Simulation summary

r2SCAN predicts that trigonal Sr2Pd18Sb3P7 (space group P3m1) has an atomic volume of 18.2 Å³ per atom.
PBE+SOC predicts that rock-salt HfC (space group Fm-3m) (at 4 GPa) has an atomic volume of 12.3 Å³ per atom.
r2SCAN+U predicts that monoclinic Fe2O(AsO4) (space group C2/c) has a largest altermagnetic band splitting of 0.41 eV and an average altermagnetic spin splitting of 0.088 eV.
PBEsol predicts that tetragonal Mo2RuCu (space group P4mm) has a C13 of 200.2 GPa, a C33 of 421.8 GPa, a C44 of 47.60 GPa, a direction-averaged ωp of 4.045 eV, a bare in-plane plasma frequency ωp,ab of 4.012 eV and an unscreened plasma frequency along c of 4.112 eV.
HSE06 predicts that Sn(SeO3)2 (space group P21/c) has a theoretical min. direct gap of 5.25 eV.
r2SCAN+rVV10 predicts that trigonal TlIn3Te2 (space group P3m1) has an atomic volume of 31.5 Å³ per atom.
r2SCAN predicts that monoclinic CsVWO6 (space group P2_1/m) has a bulk modulus B0 of 77 GPa.
PBE+D3 gives MgZn2O3 (space group P3m1) (+1% uniaxial strain along [0001]) (remark: doubtful: the cell isn't fully relaxed) a theoretical direct band gap of 1.118 eV. When MgZn2O3 (alloy, P63mc) is measured, the band gap is 3.99 eV (film, optical transmission).
PBEsol gives rhombohedral LuZr2B6 (space group R-3m) a formation energy of -0.98 eV atom⁻¹.
HSEsol gives cubic KCaBi (space group F-43m) a theoretical min. direct gap of 1.54 eV and a mass per unit volume of 4.00 g cm⁻³.
r2SCAN gives tetragonal Nb2Be2Al (space group P4/mbm) a mass per unit volume of 5.70 g cm⁻³, a ΔE vs. competing phases of 48 meV/atom, a cohesive energy of the solid of 5.10 eV atom⁻¹ and a density of states at the Fermi level of 0.49 per eV per atom.
PBEsol gives tetragonal BAlN2 (space group P-4m2) a Voigt–Reuss–Hill shear modulus of 178.4 GPa, a Young's modulus (Voigt–Reuss–Hill average) of 437.9 GPa, a C11 of 563.0 GPa, a C12 of 42.94 GPa and a C13 of 172.4 GPa.
PBEsol gives delta′-NbN (space group P63/mmc) (at 4 GPa) a bulk resistivity × MFP, basal plane of 23.85 10⁻¹⁶ Ω m² and a bulk resistivity × MFP, c direction of 15.93 10⁻¹⁶ Ω m².
r2SCAN predicts that RuRh2PtAl4 (space group I4/mmm) has an atomic volume of 13.4 Å³ per atom.
r2SCAN predicts that monoclinic CsIrO4 (space group C2/c) has a mass per unit volume of 5.39 g cm⁻³, a ΔE vs. competing phases of 14 meV/atom and a cohesive energy of the solid of 4.20 eV atom⁻¹.
r2SCAN gives orthorhombic YRe2AlC (space group Cmcm) a width of the spectral range with hyperbolic behavior of 0.00 eV, a chroma √(a*² + b*²) of 7, a lightness L* of 76, a CIELAB a* of 4, a CIELAB b* of 5 and a minimum plasma energy over polarizations of 3.17 eV.
PBEsol gives Li2CN2 (space group I4/mmm) an atomic volume of 11.6 Å³ per atom. When it is measured, the volume is 11.78 Å³/atom (diffraction).
r2SCAN predicts that tetragonal LaAgTa2O7 (space group I-4m2) has a net magnetization of 0.00 μB/atom.
HSE06 gives Cs3BiBr6 (space group P21/c) a theoretical min. direct gap of 4.48 eV.
r2SCAN+rVV10 gives triclinic NaAlSiO4 (space group P1) a mass per unit volume of 2.51 g cm⁻³, a ΔE vs. competing phases of 10 meV/atom and a cohesive energy of the solid of 6.00 eV atom⁻¹. As measured, NaAlSiO4 (nepheline, P63) has a density of 2.6 g/cm³ (specific gravity of mineral).
PBEsol predicts that tetragonal Ga3AlP4 (space group P-4m2) has a bulk modulus B0 of 85 GPa.
r2SCAN+rVV10 gives Tl2MnSe2 (space group C2/m) a net magnetization of 0.00 μB/atom.
r2SCAN gives scheelite strontium tungstate (space group I4_1/a) a mass per unit volume of 6.33 g cm⁻³, a ΔE vs. competing phases of -122 meV/atom and a cohesive energy of the solid of 6.41 eV atom⁻¹. Experimentally, SrWO4 (I41/a) has a density of 6.372 g/cm³ (tetragonal, X-ray).
PBE predicts that tetragonal LiCrF4 (space group I4_1md) has an atomic volume of 10.9 Å³ per atom.